Simulation summary

hexagonal CsLaO₂ (space group P6₃/mmc, #194) / r2SCAN / Vzz at the Cs nucleus: -20.0 ×10²¹ V/m² / quadrupole asymmetry parameter for cesium: 0.00 / modulus of the cesium nuclear quadrupole coupling e²Qq/h: 1.66 MHz / highest Cs NQR frequency: 0.355 MHz / Vzz at the La nucleus: 20.7 ×10²¹ V/m² / quadrupole asymmetry parameter for lanthanum: 0.00
MgLa2ZrO6 (space group R-3) / MACE-MPA-0 (machine-learned potential) / lowest Γ-point phonon frequency excluding acoustic modes (imaginary reported as negative): -40.78 cm-1
tetragonal ordered HgBr₀.₅I₀.₅ (space group P4₂cm, #101), on the lattice of Au2BrI / HSE06+D3(BJ) (remark: doubtful: it relaxed to a cell whose proportions differ from the given one's by over 8%; without LO-TO splitting) / highest-frequency Γ mode without LO–TO splitting: 188 cm-1
monoclinic CsUSe₂F (space group P2₁/m, #11) / r2SCAN+rVV10 / average Bader volume of Cs: 38.3 Å^3 / average Bader volume of U: 20.6 Å^3 / average Bader volume of Se: 40.4 Å^3 / average Bader volume of F: 17.3 Å^3
C7H7N2NdO8 (space group P-1) / r2SCAN+rVV10 / valence band effective density of states Nv at 300 K: 1.5e+21 cm^-3 / energy spacing of the two uppermost valence bands: 0.03 eV
monoclinic InGeF₇ (space group P2₁, #4) / HSE06 / high-frequency dielectric constant: 2.23 / refractive index (RI): 1.49 / birefringence: 0.010 / R (below Eg): 0.039 / electronic polarizability: 7.63 Å³ per formula unit
In2Ga2PAs3 (space group R3m) / Hartree-Fock / atomic volume: 26 Å³/atom
Ba2CrNbO6 (space group P63/mmc) / r2SCAN+U and PBEsol+U / largest ωLO among the polar modes: 804 cm-1
orthorhombic WFeSi (space group Pnma, #62) / r2SCAN+SOC / MAE/V: 5.04 MJ/m³ / magnetocrystalline anisotropy energy: 1.2 meV per magnetic atom
rhombohedral Bi₂S₂Te (space group R3m, #160) / r2SCAN+D3(BJ) / a: 4.133 Å / c: 29.16 Å
tetragonal Ba₂Pt₃CuGa₄ (space group P4̄m2, #115) / r2SCAN / unscreened Drude plasma frequency ħω_p: 4.26 eV / lowest principal unscreened plasma frequency: 2.84 eV / lowest volume plasmon energy Ep: 11.84 eV / −ε1/ε2 at 633 nm: 0.47 / percentage of solar radiation absorbed by an opaque slab: 36 % / luminous transmittance T_lum for a 10 nm thin film: 30 %
GaBPAs (space group R3m) / GLLB-SC / reciprocal of the direction-averaged inverse hole effective mass: 0.227 m_e
orthorhombic Mn₂RhB₂ (space group Cmmm, #65), +4.5% shear strain between [010] and [001] / SevenNet-0 (machine-learned potential) (remark: without LO-TO splitting) / highest-frequency Γ mode without LO–TO splitting: 613 cm-1
hexagonal Hf₃IrAl₃Ge₂ (space group P6̄2m, #189) / r2SCAN / rigidity modulus: 56.2 GPa / Young's modulus (Y): 149 GPa / ν: 0.32 / density: 10.3 g/cc / bulk modulus of elasticity: 139 GPa / elastic anisotropy (universal index): 0.70
monoclinic AgSeF₅ (space group Cc, #9), electrons / r2SCAN+SOC / thermopower S with 1e+18 carriers/cm³ at 900 K: -741 μV K⁻¹ / thermopower S with 1e+19 carriers/cm³ at 900 K: -543 μV K⁻¹ / thermopower S with 1e+20 carriers/cm³ at 900 K: -346 μV K⁻¹ / thermopower S with 1e+21 carriers/cm³ at 900 K: -158 μV K⁻¹
triclinic Cs₂In₂(Te₄O₁₀)(TeO₃)₂ (space group P1̄, #2) / r2SCAN / me* at 2° from a: 1.5 m_e / conduction-band effective mass 4° off the ac-plane normal: 9.3 m_e / me* (4° from [001]): 24 m_e
orthorhombic VO₂ (space group Imm2, #44) / r2SCAN+U / density: 4.09 g/cc; vs measured: VO2 (P21/c): density = 4.65 g/cm³
monoclinic RbSiH (space group P2₁/m, #11) / r2SCAN+rVV10 / electron effective mass: 0.30 m_e
tetragonal Li₂MgH₄ (space group I4/mmm, #139) / PBEsol (remark: without LO-TO splitting) / highest-frequency Γ mode without LO–TO splitting: 1674 cm-1
InGa3As4 (space group P-43m), at 300 K / r2SCAN+rVV10 / Λ_median of heat-carrying phonons: 250 nm / median group velocity of heat-carrying phonons: 2.5 km s⁻¹ / thermal-conductivity-weighted median phonon lifetime: 95 ps
Sr4CuGa3 (space group Pmm2) / r2SCAN / copper 3d occupation number per atom: 9.8 / EF-referenced center of mass of the occupied Cu 3d partial DOS: -3.00 eV / gallium 4s occupation number per atom: 1.4 / EF-referenced center of mass of the occupied Ga 4s partial DOS: -5.95 eV / gallium 4p occupation number per atom: 3.0 / EF-referenced center of mass of the occupied Ga 4p partial DOS: -1.49 eV
Ni5Ga2Al (space group I4/mmm) / r2SCAN / density of electronic states at εF: 0.50 per eV per atom
cubic perovskite NdAlO3 (space group Pm-3m) / r2SCAN / largest ωLO among the polar modes: 786 cm-1
tetragonal Ba₂Cd (space group I4/mmm, #139) / r2SCAN+rVV10 / Vzz at the Ba nucleus: 0.59 ×10²¹ V/m² / quadrupole asymmetry parameter for barium: 0.00 / modulus of the barium nuclear quadrupole coupling e²Qq/h: 3.37 MHz / highest Ba NQR frequency: 1.69 MHz / Vzz at the Cd nucleus: 1.27 ×10²¹ V/m² / quadrupole asymmetry parameter for cadmium: 0.00
monoclinic IrInH₆ (space group C2, #5) / r2SCAN+rVV10 / electron effective mass: 0.73 m_e
orthorhombic ZrGe₂ (space group Cmcm, #63) / r2SCAN / zirconium 4d occupation number per atom: 3.2 / EF-referenced center of mass of the occupied Zr 4d partial DOS: -2.89 eV / germanium 4s occupation number per atom: 1.4 / EF-referenced center of mass of the occupied Ge 4s partial DOS: -9.13 eV / germanium 4p occupation number per atom: 2.7 / EF-referenced center of mass of the occupied Ge 4p partial DOS: -3.81 eV
FePO₄-II / r2SCAN+U / TN: 57 K / magnetic transition temperature (MFA): 74 K / Weiss constant θ: -105 K / bandwidth of spin-wave excitations: 9.5 meV / fastest spin-wave speed: 5.2 km s⁻¹ / slowest magnon speed: 1.8 km s⁻¹; vs measured: Néel temperature = 56.5 K (by SQUID magnetometry, on a powder); FePO4 (trigonal, P3121): Curie-Weiss temperature = -60 K
scheelite-type BaWO4 (space group I41/a) / PBEsol / E_f: -2.7 eV/atom; vs measured: formation enthalpy = -407 kcal/mol (298 K)
In2Al5As4P3 (space group R3m), -0.5% biaxial strain in the (0001) plane / PBEsol / lowest Γ-point phonon frequency excluding acoustic modes (imaginary reported as negative): 32.69 cm-1
ZrSi2 on Si(110) / r2SCAN / interfacial energy γ: 1.32 J/m²
wurtzite ZnO, platinum diffusing interstitially, +1 charge state, unpaired electrons: 1 / HSE06 (remark: this method missed its lab check) / migration barrier in the (0 0 1) plane: 0.65 eV
rhombohedral RbV(SO₄)₂ (space group R3̄, #148) / HSE06 / max. abs. magnetic moment per V atom (within atomic spheres): 1.58 μ_B